B1 MgO: theory against experiment

Formation energy. Calculations give -2.844 eV/atom with vdW-DF-cx, -3.135 eV/atom with LDA, -2.748 eV/atom with AM05, -2.973 eV/atom with r2SCAN, -3.07 eV/atom with the RPA on formation and cohesion (on r²SCAN's orbitals), -2.799 eV/atom with HSE06, -2.726 eV/atom with SevenNet-0 (machine-learned potential), -2.815 eV/atom with PBE0, -3.052 eV/atom with r²SCAN+U+rVV10, -2.745 eV/atom with BEEF-vdW, -2.787 eV/atom with PBEsol, -2.693 eV/atom with PBE, -2.953 eV/atom with PBEsol+D3(BJ) and -3.022 eV/atom with B3LYP. Measurements give -601.6 kJ/mol, or -3.118 eV/atom (formation enthalpy, 298 K, microcrystal).

Young's modulus. Calculations give 323.5 GPa with LDA, 326 GPa with r²SCAN+rVV10, 299.4 GPa with PBEsol, 316 GPa with MS2, 272.7 GPa with MACE-MPA-0 (machine-learned potential), 298 GPa with optB86b-vdW, 285 GPa with PBE, 314 GPa with PBE0, 348 GPa with HSE06+D3, 300.5 GPa with PBE+D3, 274 GPa with vdW-DF2, 321.9 GPa with r2SCAN, 320.9 GPa with PET-MAD-S 1.6 (machine-learned potential) and 315 GPa with HSE06. Measurements give 300 GPa (298 K), 303.4 GPa (ceramic), 320 GPa (cubic) and 310 GPa (at room temperature, on a single crystal).

Transverse speed of sound. Calculations give 6.191 km/s with revPBE+D3(BJ), 5.967 km/s with PET-OMat-S+D3(BJ) (machine-learned potential), 6.17 km/s with r²SCAN+rVV10, 5.35 km/s with SevenNet-l3i5 (machine-learned potential), 5.962 km/s with PBEsol, 5.958 km/s with WC, 5.86 km/s with BEEF-vdW, 6.17 km/s with r2SCAN, 5.835 km/s with PBE+U, 5.857 km/s with PBE, 5.794 km/s with PET-OMat-S (machine-learned potential), 6.17 km/s with r²SCAN+D4, 6.065 km/s with LDA and 5.95 km/s with rev-vdW-DF2. In the lab it is 5.76 km/s (293 K) and 6.05 km/s (298 K).

LO phonon. Calculations give 666 cm⁻¹ with revPBE, 675 cm⁻¹ with BLYP, 715 cm⁻¹ with LDA, 723 cm⁻¹ with PBE0, 715 cm⁻¹ with B3LYP, 719 cm⁻¹ with r2SCAN, 722 cm⁻¹ with HSE06, 730 cm⁻¹ with r²SCAN+D3, 731 cm⁻¹ with r²SCANh, 678 cm⁻¹ with PBE, 747 cm⁻¹ with r²SCAN0, 702 cm⁻¹ with PBE+D3, 732 cm⁻¹ with HSEsol and 692 cm⁻¹ with PBEsol. Experiment gives 21.52 THz, or 717.8 cm⁻¹, 725 cm⁻¹ (cubic), 718 cm⁻¹ (cubic, 298 K) and 707 cm⁻¹ (rocksalt).

Melting point. Calculations give 3125 K with r2SCAN. Measurements give 2800 °C, or 3073 K (approximate), 3099 K (IUPAC assessment of measurements), 2852 °C, or 3125 K (cubic) and 2900 °C, or 3173 K (ceramic, approximate).

Lattice thermal conductivity at 300 K. Calculations give 62.66 W/(m K) with Boltzmann equation in r²SCAN+rVV10, 61.31 W/(m K) with PET-MAD-S 1.6+D3(BJ) (machine-learned potential), 53.37 W/(m K) with PET-MAD-S 1.6 (machine-learned potential), 58.81 W/(m K) with r2SCAN, 54.26 W/(m K) with Boltzmann equation in PET-MAD, on a structure that the potential relaxed and DFT didn't, by the Boltzmann equation in a learned potential, 53.64 W/(m K) with Boltzmann equation in PBEsol, 54.87 W/(m K) with PBEsol, 178.4 W/(m K) with Slack's formula on r²SCAN+U+rVV10's elastic constants, 172.7 W/(m K) with Slack's formula on r²SCAN's elastic constants, 45.84 W/(m K) with PET-OMAD-S (machine-learned potential), 43.06 W/(m K) with PET-OMat-S (machine-learned potential), 54.2 W/(m K) with Boltzmann equation in the hybrid HSE06, 62.6 W/(m K) with Boltzmann equation in r²SCAN+U+rVV10 and 54.28 W/(m K) with Boltzmann equation in the hybrid HSE06, by the Boltzmann equation in HSE06. Experiment gives 36 W/(m K) (thermal conductivity, filler material) and 60 W/(m K) (thermal conductivity, 295 K).

Heat capacity at 300 K. Calculations give 38.48 J/(K mol MgO) with PBE, 37.92 J/(K mol MgO) with PET-OMAD-S (machine-learned potential), 37.7 J/(K mol MgO) with PBEsol, 36.84 J/(K mol MgO) with r2SCAN, 37.6 J/(K mol MgO) with r²SCAN, quasi-harmonic to first order, at constant pressure, with the electrons' part, if any and 37 J/(K mol MgO) with LDA. In the lab it is 37.38 J/(mol K) (heat capacity, 300 K).

Grüneisen parameter at 300 K. Calculations give 1.57 with PBEsol, 1.58 with r²SCAN, quasi-harmonic to first order, 1.607 with PET-OMAD-S (machine-learned potential), 1.551 with r2SCAN, 1.584 with PBE and 1.538 with LDA. Experiment gives 1.54 (NaCl structure, thermodynamic), 1.52 (295 K, from measured expansion) and 1.53 (periclase, 298 K).

Entropy at 300 K. Calculations give 26.34 J/(K mol MgO) with LDA, 27.7 J/(K mol MgO) with PET-OMAD-S (machine-learned potential), 26 J/(K mol MgO) with r2SCAN, 27.48 J/(K mol MgO) with PBEsol and 28.88 J/(K mol MgO) with PBE. In the lab it is 6.4 cal/(mol K) (standard entropy, 298 K, low-temperature heat capacity), 6.44 cal/(mol K) (standard entropy, periclase, 298 K), 26.95 J/(mol K) (standard entropy, 298 K, microcrystal) and 6.55 cal/(mol K) (standard entropy, 298 K, heat capacity integration).

Band gap. Calculations give 5.77 eV with r²SCAN+D4, 4.73 eV with optPBE-vdW, 8.20 eV with an optimally tuned hybrid, 7.24 eV with PBE0, 4.62 eV with PBEsol+U, 5.69 eV with r2SCAN, 7.23 eV with GW (G0W0@PBEsol), 9.98 eV with CAM-B3LYP, 7.21 eV with GW (G0W0@PBE), 7.99 eV with GW (G0W0@HSE06), 4.64 eV with PBEsol, 7.75 eV with GW (G0W0@r²SCAN), 8.11 eV with r²SCAN0 and 7.50 eV with GW (G0W0@LDA). In the lab it is 7.7 eV (rock salt), 7.8 eV (magnesia) and 8.0 eV (NaCl type).